Computed values

Task: estimate the PBEsol result for Ni₄ZnAl (No. 12) (remark: without LO-TO splitting).
Answer: highest optical phonon frequency at Γ 342 cm-1

Task: estimate the r2SCAN+rVV10 result for Bi2Te3-type In2Te3 (R-3m) (remark: has imaginary modes; without LO-TO splitting).
Answer: highest optical phonon frequency at Γ 156 cm-1

Task: estimate the PBEsol result for InSnSb (No. 186) (+2.4% uniaxial strain along [0001], other dimensions held) (remark: without LO-TO splitting).
Answer: highest optical phonon frequency at Γ 133 cm-1

Task: estimate the PBEsol result for TaNbGe (No. 69) (-2% uniaxial strain along [001]) (remark: without LO-TO splitting).
Answer: highest optical phonon frequency at Γ 316 cm-1

Task: estimate the PBEsol result for WV₂TaC₄ (No. 160) (remark: without LO-TO splitting).
Answer: highest optical phonon frequency at Γ 712 cm-1

Q: What does PBEsol give for Zr₂AgIn (No. 25) (remark: without LO-TO splitting)?
A: The highest optical phonon frequency at Γ is 204 cm-1.

Q: What does PBEsol+D3 give for indium monoselenide (No. 166) (remark: without LO-TO splitting)?
A: The highest optical phonon frequency at Γ is 230 cm-1.
Experimentally, InSe (gamma (layered), R3m) has a highest zone-centre phonon of 227 cm⁻¹ (Raman).

Q: What does SevenNet-l3i5 (machine-learned potential) give for Rb₂PbF₂Cl₂ (No. 139) (remark: without LO-TO splitting)?
A: The highest optical phonon frequency at Γ is 188 cm-1.